Calculated properties

* orthorhombic SrO₂ (space group Cmcm): vdW-DF3-opt1 (remark: doubtful: it relaxed to a cell whose proportions differ from the given one's by over 8%) cell volume per atom 16.9 Å³/atom; vs experiment: SrO2 (I4/mmm): volume 13.76 Å³/atom (diffraction)
* tetragonal Mo₃Sr₂O₅ (space group I4/mmm): r²SCAN cell volume per atom 14.0 Å³/atom
* rhombohedral InCaSrNaBr₆ (space group R3): HSE03+SOC cell volume per atom 35.7 Å³/atom
* cubic SnCoMnZr (space group F4̄3m): PET-OMat-S (machine-learned potential) cell volume per atom 15.4 Å³/atom
* rhombohedral SnMnAgTlI₆ (space group R3): PET-OMat-S (machine-learned potential) cell volume per atom 38.8 Å³/atom
* tetragonal FeYBC (space group P4/nmm): r²SCAN cell volume per atom 12.5 Å³/atom
* rhombohedral Zn₂Ni₃Hf₂ (space group R3̄m): r²SCAN cell volume per atom 14.9 Å³/atom
* monoclinic SbTeSe (space group C2/m): r2SCAN+rVV10 cell volume per atom 30.5 Å³/atom
* tetragonal Zn₃Zr₅ (space group I4/mcm): r²SCAN cell volume per atom 19.9 Å³/atom
* tetragonal RuNb₅ (space group P4/mmm), +2% biaxial strain in the (001) plane: r²SCAN cell volume per atom 17.6 Å³/atom
* rhombohedral Sn₄AuIr₂ (space group R3̄m): r²SCAN cell volume per atom 21.2 Å³/atom
* orthorhombic Pd₂CoS₄ (space group Imma): r²SCAN cell volume per atom 16.8 Å³/atom